Simulation summary

DFT (PBEsol) predicts that GaIrTiZn (#216) has a cell volume per atom of 14.1 A^3/atom.

r2SCAN meta-GGA gives Au8Ge (I4/mmm) a cell volume per atom of 17.6 A^3/atom.

rev-vdW-DF2 gives Ta2MnS2Se4 (P3m1) (spins ferromagnetic) a cell volume per atom of 20.9 A^3/atom.

r2SCAN meta-GGA gives N$_{28}$Si$_{16}$Sr$_{5}$Ti$_{3}$ (#215) a cell volume per atom of 11.1 A^3/atom.

r2SCAN meta-GGA gives Ca$_{4}$PSi (#141) a cell volume per atom of 28.3 A^3/atom.

r2SCAN meta-GGA gives AlIn$_{2}$O$_{4}$ (#2) a cell volume per atom of 12.6 A^3/atom.

DFT (PBEsol) predicts that tetragonal MoNb2CN2 (I4/mmm) has a cell volume per atom of 10.5 A^3/atom.

r2SCAN meta-GGA predicts that copper zinc germanium selenide (#82) has a cell volume per atom of 21.8 A^3/atom. Measurements on Cu2ZnGeSe4 (I-42m) find a volume of 21.73 Å³/atom (diffraction).

HSE06+D3 predicts that InNi$_{2}$Ti (#225) has a cell volume per atom of 13.3 A^3/atom.

DFT-LDA predicts that WIr5 (Cmmm) has a cell volume per atom of 14.1 A^3/atom.

r2SCAN meta-GGA predicts that HfMoN$_{2}$ (#62) has a cell volume per atom of 10.8 A^3/atom.

r2SCAN meta-GGA predicts that Cu$_{8}$In (#139) has a cell volume per atom of 12.5 A^3/atom.